1. α-WSi2: PBE+D3 aggregate shear modulus 206 GPa, aggregate Young's modulus 478 GPa, Poisson's ratio of a randomly oriented polycrystal 0.162, C11 448 GPa, C12 128 GPa, C13 100 GPa [measured: shear modulus = 204 GPa, Young's modulus = 467.9 GPa, Poisson's ratio = 0.14, C11 = 442.8 GPa, C12 = 121.7 GPa, C13 = 81 GPa]
2. Al2 Ni1 Pt1 in P4/mmm, uniaxially strained by -1.6% along [001]: DFT-PBEsol lowest zone-center optical phonon frequency (negative if imaginary) 113.9 1/cm
3. Ti4NbNi4P4 in I4/m: DFT-r2SCAN N(EF) 0.74 per eV per atom
4. Ba1 In2 Sr8 in C2/m: DFT-r2SCAN barium 5p occupation number per atom 6.0, occupied Ba 5p band centre relative to EF -14.75 eV, indium 5s occupation number per atom 1.7, occupied In 5s band centre relative to EF -5.02 eV, indium 5p occupation number per atom 3.7, occupied In 5p band centre relative to EF -0.89 eV
5. HfTa in Fd-3m, on the lattice of HfW: DFT-HSE06 lowest zone-center optical phonon frequency (negative if imaginary) -85.80 1/cm
6. Mn3Al2Ge3O12 garnet: r2SCAN+U shear modulus μ 82 GPa, tensile modulus 209 GPa
7. Ta5Nb4Al in C2/m: DFT-r2SCAN PDOS(EF) of tantalum 5d orbitals per eV per atom of Ta 0.90, PDOS(EF) of niobium 4d orbitals per eV per atom of Nb 0.89, PDOS(EF) of aluminum 3p orbitals per eV per atom of Al 0.27
8. Os1 Ta6 V1 in I4/mmm: DFT-r2SCAN saturation magnetisation μ_0M_s 0.094 T, spin polarization at EF -21 %
9. Cd1 F6 Pb1 Zn1 in P-31c: DFT-r2SCAN mean atoms-in-molecules (AIM) charge on Pb 1.65 e, mean atoms-in-molecules (AIM) charge on Cd 1.50 e, mean atoms-in-molecules (AIM) charge on Zn 1.51 e, mean atoms-in-molecules (AIM) charge on F -0.78 e
10. Rb3TmNb2O8 in P-3m1: r2SCAN shifted to the HSE06 gap long-wavelength index of refraction 1.78, ε∞ 3.17, refractive index n (λ = 589 nm) 1.81, optical anisotropy Δn in the long-wavelength limit 0.057, birefringence Δn at 589 nm 0.061, Abbe no. 41
11. TiAu3In2 in P4/mmm: HSE12s average DOS within approximately ±0.2 eV of the Fermi level 0.295 states/eV per atom, spin polarization ratio near the Fermi energy 16.50 %, max. atomic spin moment ms 1.024 Bohr magnetons
12. Zn(NH3)CO3 in Pna2_1: r2SCAN+rVV10 specific heat capacity at constant volume cV (T = 298 K) 0.808 J/g·K
13. Sr2MgZn3Sn4 in P-4m2: DFT-r2SCAN volume 25.1 Å^3/atom
14. Cu2 Pd3 Sc2 in C2/m: DFT-r2SCAN (remark: metallic, and in good metals electrons carry most of the heat) Pugh's ductility index (B/G) 2.91, longitudinal elastic wave velocity (vl) 4.81 km/s, vt 2.33 km/s, Debye-averaged speed of sound 2.62 km/s, T_Debye 314 K, κph,min 0.85 W/(m·K)
15. I2 Sr1 Te3 Y3 in P3m1: r2SCAN+rVV10, for the best-conducting or the mean polarisation lowest plasmon energy for the most conductive or the average polarisation 1.86 eV
16. MnNi3Ga2 in P-3m1: PBEsol+DMFT largest local d moment surviving at long times in the paramagnet 3.501 Bohr magnetons, largest instantaneous d-electron local moment 3.660 Bohr magnetons
17. Cd2 Cl6 Mn1 in P-31m: rVV10 volume 24.4 Å^3/atom
18. Ac3VN5 in I4/mcm: DFT-r2SCAN total spin magnetic moment with spin-orbit coupling 0.95 μB per formula unit
19. Cd2 Hg2 Se5 Zn1 in C2: r2SCAN+rVV10 net magnetic moment μ 0.00 μ_B/atom
20. F6 Fe1 Rh1 in P-31c: r2SCAN + SOC mL(Rh) with spins along the c direction 0.012 Bohr magnetons, Rh orbital moment for magnetization along [1 −1 0] 0.018 Bohr magnetons
21. huntite-type YAl3(BO3)4: DFT-r2SCAN single-axis r.m.s. amplitude of vibration of B at 0 K 4.9 pm, single-axis r.m.s. amplitude of vibration of B at 300 K 6.3 pm, single-axis r.m.s. amplitude of vibration of O at 0 K 5.2 pm, single-axis r.m.s. amplitude of vibration of O at 300 K 7.1 pm, single-axis r.m.s. amplitude of vibration of Al at 0 K 4.2 pm, single-axis r.m.s. amplitude of vibration of Al at 300 K 5.8 pm
22. Al1 Mn1 Mo1 Ru1 in F-43m: DFT-r2SCAN aluminum 3p occupation number per atom 2.4, occupied Al 3p band centre relative to EF -3.81 eV
23. Cd1 Mg1 S3 Zn1 in Imm2: DFT-PBEsol εs 8.4
24. Rb2Pb2Se3 in C2/c: r2SCAN+rVV10 ΔEf -0.95 eV/atom